Q: What does r²SCAN give for tetragonal CsH4F5 (I-4, tetragonal)?
A: The V/N is 13.2 Å^3/atom.

Q: What does r²SCAN give for orthorhombic PtPdSr2P2 (Imm2, orthorhombic)?
A: The E_form is -1.17 eV atom⁻¹.

Task: estimate the DFT-LDA result for a freestanding sheet of 3R-molybdenum ditelluride (1 ML).
Answer: energy of cleavage 0.22 J m⁻²

Q: What does r²SCAN give for orthorhombic HfCaRbF7 (Cmcm, orthorhombic)?
A: The crystallographic density D_x is 4.47 g/cm3, the E_compound − E_competing phases is -9 meV atom⁻¹ and the cohesive energy is 5.52 eV atom⁻¹.

Task: estimate the r²SCAN result for TaWC (P3m1) (on the lattice of TaNbC).
Answer: lowest zone-centre optic mode frequency (negative when imaginary) 119.1 cm-1, phonon-induced electrical resistivity parallel to the basal plane at 300 K 16.88 uOhm cm, phonon-limited resistivity along the c axis at 300 K 14.06 uOhm cm, λ_e-ph 0.440 and electron mean free path λ (300 K) 7.350 nm

Q: What does GGA-PBEsol give for delafossite copper indium oxide (R-3m, rhombohedral) (remark: without LO-TO splitting)?
A: The highest phonon wavenumber at q = 0 (without LO–TO splitting) is 656 cm-1.
In experiments on CuInO2 (R-3m), the highest zone-centre phonon is 678 cm⁻¹ (3-layer polytype, powder, Raman).

Q: What does DD-RSH-CAM with spin-orbit coupling give for vacancy-ordered double perovskite cesium tellurium bromide?
A: The theoretical excess of the smallest direct bandgap over the fundamental bandgap at the DD-RSH-CAM level is 0.30 eV.

Q: What does GGA-PBEsol give for cubic magnesium oxide (Fm-3m, cubic)?
A: The G_VRH is 127.6 GPa, the Hill-averaged Young's modulus is 302.9 GPa, the c11 is 300.1 GPa, the c12 is 91.67 GPa and the c44 is 146.0 GPa.
In the lab, MgO (Fm-3m) shows a shear modulus of 131 GPa, a Young's modulus of 332 GPa (Kodak Irtran 5), a C11 of 286 GPa (single crystal, 293 K, ultrasonic), a C12 of 93 GPa (periclase, single crystal, 298 K, adiabatic) and a C44 of 148 GPa (single crystal, 298 K, adiabatic).

Task: estimate the GGA-PBEsol result for tetragonal TlAgSe2 (I-42d, tetragonal).
Answer: lowest zone-centre optic mode frequency (negative when imaginary) 27.11 cm-1

Q: What does PBEsol+D3(BJ) give for B1 calcium sulfide?
A: The conduction-band effective mass is 0.37 m_0.

Task: estimate the LAK result for rhombohedral ordered CdSe0.5Te0.5 (R3m, rhombohedral).
Answer: theoretical band gap 0.79 eV

Task: estimate the r²SCAN result for orthorhombic Pt2Li2B (Pbam, orthorhombic) (spin polarization neglected).
Answer: crystallographic density D_x 10.19 g/cm3, cohesive energy 4.77 eV atom⁻¹ and N(E_F) 0.177 per eV per atom